Simulation summary

Within the study of a defect in HSE06 (with r²SCAN+rVV10's lattice and size correction), a P_S center in orthorhombic cadmium beryllium sulfide CdBeS2 (space group Pna2_1) is found to have a defect's donor level by HSE06, below the conduction-band bottom of 2.29 eV, a defect's acceptor level by HSE06, above the valence-band top of 1.34 eV and a defect's deepest level by HSE06, from the nearer band edge of 1.34 eV.
Within DFT (r2SCAN), monoclinic copper manganese sulfide Cu3Mn4S8 (space group Cm) is found to have a magnetisation of 0.66 T and a spin polarisation at Fermi level of 99 %.
Within r²SCAN shifted to the HSE06 gap, CsNdP4O12 (space group P21) (remark: 4f levels left out) is found to have an onset of direct absorption at 1 per μm of 7.81 eV, a calculated onset above band gap of 0.64 eV, an onset of direct absorption at 10 per μm of 7.97 eV, a direct absorption at 589 nm of 0.00 per μm and an efficiency of an ideal solar cell 0.5 μm thick by direct absorption of 0.0 %.
In the lab, LiAlSe2 (Pna21) shows a band gap of 3.6 eV (powder, optical band gap). LiAlSe2 (space group I4/mcm) was studied in hybrid DFT (HSE06), where its calculated smallest direct gap equals 3.733 eV.
Within DFT (r2SCAN), hexagonal yttrium oxyselenide (space group P6_3/mmc) is found to have a static dielectric constant of 13.2.
monoclinic HoN3O9 (space group P2_1/c) was studied in r²SCAN+rVV10 shifted to the HSE06 gap, where its refractive index at 589 nm (along b) equals 1.67, its refractive index at 589 nm (at 35° from a) equals 1.69 and its refractive index at 589 nm (at 38° from c) equals 1.81.
trigonal zinc palladium fluoride Zn2PdF6 (space group P-31m) was studied in r²SCAN shifted to the HSE06 gap, where its refractive index at long wavelengths equals 1.62, its electronic permittivity equals 2.61, its refractive index at 589 nm equals 1.64, its birefringence at long wavelengths equals 0.011, its birefringence at 589 nm equals 0.009 and its Abbe number equals 33.
Within DFT (r2SCAN), Sr2NiPd4As3 (space group P-4m2) is found to have an electrons per atom (filled shells, Ni 3d) of 8.9, a band centre from the Fermi level (filled shells, Ni 3d) of -1.66 eV, an electrons per atom (filled shells, Pd 4d) of 9.3, a band centre from the Fermi level (filled shells, Pd 4d) of -3.41 eV, an electrons per atom (filled shells, As 4s) of 1.7 and a band centre from the Fermi level (filled shells, As 4s) of -11.54 eV.
amorphous Ti12.1Ge10.5Ta9.2O68.2 was studied in r²SCAN+rVV10 (remark: a learned potential made the glass), where its harmonic heat capacity (500 K) equals 0.527 J/(g K) and its harmonic heat capacity (600 K) equals 0.548 J/(g K).
Within hybrid DFT (HSE06), LaCuSnSe3 (space group Cmcm) is found to have a calculated least direct gap of 1.95 eV, a calculated band gap with spin-orbit coupling of 1.76 eV and a calculated least direct gap with spin-orbit coupling of 1.90 eV.
Within DFT (r2SCAN), tetragonal Ti-Pt-Zn compound TiPt12Zn3 (space group P4/mmm) is found to have a plasma frequency of 4.46 eV, a rms Fermi velocity of 3.84 ×10⁵ m/s, a resistivity times mean free path of 10.4 ×10⁻¹⁶ Ω m², a lowest plasma frequency of 3.46 eV, a highest plasma frequency of 4.88 eV and a resistivity times mean free path along best axis of 8.82 ×10⁻¹⁶ Ω m².
Within DFT (r2SCAN), monoclinic iron zinc gallium germanide Fe2ZnGa3Ge2 (space group P2_1/c) is found to have a density of 7.17 g/cm³, an energy above competing phases of 74 meV/atom, a cohesive energy of 3.38 eV/atom and a states at Fermi level of 0.09 per eV per atom.
Li2ZnBr4 (space group Pnma) was studied in DFT (r2SCAN), where its r2SCAN gap without the coupling equals 4.52 eV.
tetragonal FLaTe (space group P4/nmm) was studied in DFT (r2SCAN), where its energy above hull equals 49 meV/atom, its cohesive energy equals 5.38 eV/atom, its density equals 6.66 g/cm³ and its formation energy with spin-orbit coupling equals -3.017 eV/atom.
Within DFT (r2SCAN), monoclinic hafnium niobium germanide Hf2Nb3Ge4 (space group P2_1/c) is found to have a states at the Fermi level per eV per atom of its element (Hf 5d) of 0.41, a states at the Fermi level per eV per atom of its element (Nb 4d) of 0.58, a states at the Fermi level per eV per atom of its element (Ge 4s) of 0.007 and a states at the Fermi level per eV per atom of its element (Ge 4p) of 0.085.
A N_O center in rhombohedral lithium tantalum niobium oxide Li4TaNb3O12 (space group R3) (site 9b at 0.01 0.38 0.97) was studied in DD-RSH-CAM, where its transition level above valence band (+3/+2) equals 2.83 eV and its transition level below conduction band (+3/+2) equals 3.42 eV.